First-principles data

Cs3SbTe3 (R3m) by r2SCAN+rVV10 => average volume per atom 46.0 Å³/atom
Ta₃NbRu₄Sb₄ (P4̄3m) by PBEsol => bulk modulus 193 GPa
MoSeTe (R3m), 2D slab, 4L by MACE-MPA-0+D3(BJ) (machine-learned potential) => cleaving energy 0.62 J m-2
Zr₃Ga (Pm3̄m) by anisotropic Eliashberg theory in PBEsol => anisotropic Eliashberg T_c 0.6 K
zinc-blende BN, under biaxial strain of -3% in the (110) plane by GW (G0W0 from PBE) => calculated lowest direct band-gap energy E_dir 10.79 eV [measured: BN (hexagonal (h-BN), P63/mmc): smallest direct gap 6.4 eV (film, 300 K, photocurrent spectroscopy)]
CdI2-type NiO₂, 2D slab, 1 monolayer by LDA => cleaving energy 0.31 J m-2
GdCrN₆H₁₂ (R3̄) by the learned potential PET-OMATPES, at its own relaxed structure and not DFT's => equilibrium volume predicted by a machine-learned interatomic potential 7.93 Å³/atom, ML-potential energy of formation for structures optimised with the same potential -0.516 eV per atom, ML-potential decomposition energy (negative if stable, all structures relaxed with the same potential) 14 meV/atom
Ge5Si (P3m1), +1.5% biaxial strain in the (11-20) plane by PBEsol => a-axis lattice constant 4.029 Å, unit cell dimension c 9.908 Å, crystallographic density D_x 4.715 g/cm³, average nearest-neighbor distance ⟨d_NN⟩ 2.447 Å, distance from germanium to the closest atom in its first coordination shell 2.432 Å, longest Ge bond length in the first coordination shell 2.493 Å
W₃Ag (Pm3̄m) by r²SCAN => ΔE_f 0.59 eV per atom
Li₂Mn₃O₂F₄ (P4̄m2) by r2SCAN+U (remark: the magnetic order is undecided) => largest local moment 4.05 μB, spontaneous magnetization 0.45 T, energy change from FM to the most stable non-FM ordering -117 meV per magnetic atom
Mg₇Fe₃O₁₀ (P3̄m1) by r²SCAN => average volume per atom 9.7 Å³/atom
TlI₃ (C2/m), gap: HSE06, wavelength: 589, thickness: 500 by r2SCAN+rVV10 with independent particles and HSE06's gap => IPA optical dielectric constant 9.88
Tl₂YAuTe₃ (P2₁/m) by HSE06 => calculated direct gap E_g^dir 1.55 eV
BaNiRuP2 (I-4m2) by r²SCAN => ΔE_f -0.95 eV per atom
Heusler Cu2ZrAl (Fm-3m) by PBEsol => ω_ln 12.3 meV, clean-limit London penetration depth 43 nm, superconducting coherence length in the clean limit 5388 nm, electron–phonon coupling constant times mean square phonon energy 107 meV²
Hf₃SSe₅ (P3m1), hafnium-site titanium (Ti_{Hf}) (site 1 of 3), 1/12 substitution by HSEsol => calculated largest energy gap near the Fermi level 0.744 eV, calculated electronic gap between occupied and empty levels 0.744 eV